[HSE] rhombohedral AlAs4In3 [R3m, No. 160]: heat of formation = -0.39 eV atom⁻¹
[r2SCAN+U] orthorhombic CoFeO5P [Pnma, No. 62]: elastic modulus c11 = 202 GPa, elastic modulus c12 = 102 GPa, elastic modulus c13 = 135 GPa, elastic modulus c22 = 299 GPa, elastic modulus c23 = 112 GPa, elastic modulus c33 = 179 GPa
[r²SCAN] orthorhombic Ga6Ni2Zr3 [Pmmn, No. 59]: 4p-projected electron count per Ga site in the occupied bands = 2.2, occupied Ga 4p band centre relative to E_F = -3.50 eV
[r2SCAN+rVV10 with HSE06 band edges] Fm-3m AgBr(100) on P-3m1 La2O2S(0001), fit 3: valence-band offset (AgBr minus La2O2S) = 0.472 eV, conduction-band offset (AgBr minus La2O2S) = -1.67 eV
[r2SCAN+rVV10] Fm-3m Co2FeAl(100) on I4mm BaSrTi2O6(110) [perovskite (100)]: shortest distance across the interface = 1.87 Å, interface dipole potential step ΔV = -0.39 eV
[r2SCAN+U] rhombohedral CrF6W [R-3, No. 148], at a temperature of 300 K: median phonon MFP for thermal transport = 35 nm, median speed of heat-carrying phonons = 3.4 km/s, median lifetime of heat-carrying phonons = 10 ps
[r²SCAN] tetragonal Ir5Ru [P4/mmm, No. 123]: interband ε_2 at 0.5 eV = 83, interband ε_2 at 0.75 eV = 58, interband ε_2 at 1 eV = 49, interband ε_2 at 1.25 eV = 40, interband ε_2 at 1.5 eV = 39, interband ε_2 at 2 eV = 37
[r2SCAN+rVV10] HfNBr [Pmmn]: m_e*[010] = 0.32 m0, electron effective mass along [100] = 0.39 m0
[r²SCAN] monoclinic HfRh6Zr5 [C2/m, No. 12]: elastic modulus c44 = 80.2 GPa, elastic modulus c55 = 45.7 GPa, elastic modulus c66 = 85.3 GPa, elastic modulus c15 = 11.0 GPa, elastic modulus c25 = -3.5 GPa, elastic modulus c35 = -6.5 GPa
[PET-OMAD-S (machine-learned potential)] trigonal As4In8N3P [P3m1, No. 156]: lowest zone-center optical phonon frequency (negative if imaginary) = 13.35 1/cm
[HSE] monoclinic Bi2MnSe4 [C2/m, No. 12], (001) face, outermost layer Se, subsurface Bi, from the bulk band edges: surface ionisation energy = 5.18 eV
[r²SCAN] monoclinic Cr3MnZr2 [C2/m, No. 12]: magnetization = 0.002 T, spin polarization of the density of states at the Fermi level = 0.0 %
[HSE] orthorhombic BaCl4Pd [Pbcn, No. 60]: calculated band-gap energy = 2.91 eV
[r2SCAN + spin-orbit coupling] orthorhombic AgInSSe [I212121, No. 24], n-type carriers (remark: The undoped crystal's own electrons and holes change the coefficient by 10 μV/K or more up to 10¹⁸ per cm³ at 900 K, and the second set's often at heavier doping and lower temperature too. Those values hang on the gap, and on giving electrons and holes the same relaxation time. r2SCAN usually makes a gap too narrow. HSE06 gives these bands a gap of 1.23 eV): thermoelectric power at room temperature and a carrier density of 1e+18 cm⁻³ = -213 uV/K, thermoelectric power at room temperature and a carrier density of 1e+19 cm⁻³ = -73 uV/K, thermoelectric power at room temperature and a carrier density of 1e+20 cm⁻³ = -23 uV/K
[PET-OMat-S (machine-learned potential)] NaHSe [P21/m]: lowest zone-center optical phonon frequency (negative if imaginary) = 50.03 1/cm
[r2SCAN+D3(BJ)] rhombohedral CuLaO3: average volume per atom = 11.3 A^3/atom [observed: volume 11.54 Å³/atom (diffraction)]